crystal	symmetry	functional	result	observed
SiSe₂	P2₁/c	r²SCAN+rVV10	G-modulus 9.3 GPa; Young's modulus E 23.6 GPa; Poisson's ratio 0.27; mass density 3.87 g/cm^3; bulk modulus −V(∂P/∂V) 15.8 GPa; elastic anisotropy index Aᵁ 7.7	SiSe2 (phase not stated): density = 3.665 g/cm³
SnPtS	Pca2₁	r2SCAN	G-modulus 68 GPa; Young's modulus E 172 GPa	-
AgRhCa₂N	P4/mmm	r2SCAN	G-modulus 43.7 GPa; Young's modulus E 111 GPa; Poisson's ratio 0.27; mass density 5.29 g/cm^3; bulk modulus −V(∂P/∂V) 72.9 GPa; elastic anisotropy index Aᵁ 1.6	-
Ni₂CaO₄	C2/c	r²SCAN+U	G-modulus 35.8 GPa; Young's modulus E 97.4 GPa; Poisson's ratio 0.36; mass density 4.74 g/cm^3; bulk modulus −V(∂P/∂V) 84.1 GPa; elastic anisotropy index Aᵁ 5.7	-
AuMnSb₂	Pm	r2SCAN	G-modulus 23.8 GPa; Young's modulus E 64.2 GPa; Poisson's ratio 0.35; mass density 9.36 g/cm^3; bulk modulus −V(∂P/∂V) 71.0 GPa; elastic anisotropy index Aᵁ 2.1	-
Zr3C2Cl2	P-3m1	PBEsol	G-modulus 24 GPa; Young's modulus E 59 GPa	-
Co₂Sc₆Si	Immm	r2SCAN	G-modulus 44.5 GPa; Young's modulus E 114 GPa; Poisson's ratio 0.28; mass density 4.04 g/cm^3; bulk modulus −V(∂P/∂V) 85.7 GPa; elastic anisotropy index Aᵁ 0.13	-
h-InMnO₃	P6₃cm	r²SCAN+U	G-modulus 68.8 GPa; Young's modulus E 184 GPa; Poisson's ratio 0.33; mass density 6.25 g/cm^3; bulk modulus −V(∂P/∂V) 184 GPa; elastic anisotropy index Aᵁ 0.76	-
Rh₃Li₂B₂	Pbam	r2SCAN	G-modulus 86.9 GPa; Young's modulus E 223 GPa; Poisson's ratio 0.28; mass density 7.43 g/cm^3; bulk modulus −V(∂P/∂V) 168 GPa; elastic anisotropy index Aᵁ 0.92	-
Ba3Ga4O9	P-1	r2SCAN	G-modulus 27.0 GPa; Young's modulus E 72.5 GPa; Poisson's ratio 0.34; mass density 5.17 g/cm^3; bulk modulus −V(∂P/∂V) 75.1 GPa; elastic anisotropy index Aᵁ 0.77	-
SrBa₂Sb₂	P2₁/c	r²SCAN+rVV10	G-modulus 8.3 GPa; Young's modulus E 22.4 GPa; Poisson's ratio 0.36; mass density 4.61 g/cm^3; bulk modulus −V(∂P/∂V) 26.0 GPa; elastic anisotropy index Aᵁ 1.7	-
CsCl-type AlRu	-	r2SCAN	G-modulus 116 GPa; Young's modulus E 297 GPa	shear modulus = 106 GPa (polycrystal, experimental column of Table 8), Young's modulus = 267 GPa
V₃PaO₆	R3	r2SCAN	G-modulus 68 GPa; Young's modulus E 180 GPa	-
W₅Nb₄	I4/mmm	r2SCAN	G-modulus 92.4 GPa; Young's modulus E 247 GPa; Poisson's ratio 0.34; mass density 14.3 g/cm^3; bulk modulus −V(∂P/∂V) 250 GPa; elastic anisotropy index Aᵁ 0.33	-
Nb8N	P42/mnm	r2SCAN	G-modulus 54.8 GPa; Young's modulus E 150 GPa; Poisson's ratio 0.37; mass density 8.36 g/cm^3; bulk modulus −V(∂P/∂V) 195 GPa; elastic anisotropy index Aᵁ 0.20	-
Ga₂Ni₉Ta	P4/mmm	r2SCAN	G-modulus 100 GPa; Young's modulus E 260 GPa	-